DFT results

## half-Heusler FeSbTa, temperature: 300
Boltzmann equation in r2SCAN results
Tr(κL)/3 (r2SCAN, T = 300 K): 30.7 W/(m·K)
experiment: thermal conductivity = 8.8 W/(m K) (polycrystal, 295 K, laser flash)